Calculated properties

1. Ti4C2GeSn (space group P-6m2): PBEsol C33 298.0 GPa, C44 118.5 GPa, Poisson's ratio (Voigt–Reuss–Hill average) 0.215, v_L (polycrystal) 7.076 km s⁻¹, transverse acoustic velocity v_T in polycrystalline form 4.264 km s⁻¹, θ_D from the mean sound velocity 585.6 K
2. Rb2TiF8 (space group C2/m): HSE06 calculated E_gap 5.49 eV
3. InGa3Al4Sb8 (space group R3m): r2SCAN heat of formation -0.24 eV atom⁻¹
4. orthorhombic potassium cyanide (space group Pmmn), (111) facet: r2SCAN surface energy per unit area 0.19 J/m²
5. TbFeB (space group Pnma): r2SCAN theoretical density 8.05 g/cm^3, energy above the lowest-energy combination of other phases 151 meV/atom, DOS at E_F 0.58 per eV per atom
6. TiMo4Cr (space group C2/m): r2SCAN maximum spin moment within an atomic sphere 1.01 Bohr magnetons
7. silver aluminum ditelluride (space group Pmn21): HSE06 calculated E_gap 0.68 eV [observed: AgAlTe2 (I-42d): band gap 2.27 eV (300 K, room-temperature measurement quoted from Tell et al.)]
8. Sc5Sn4 (space group P63/mcm): r2SCAN ⟨V_Bader⟩(Sc) 13.2 Å3, ⟨V_Bader⟩(Sn) 35.4 Å3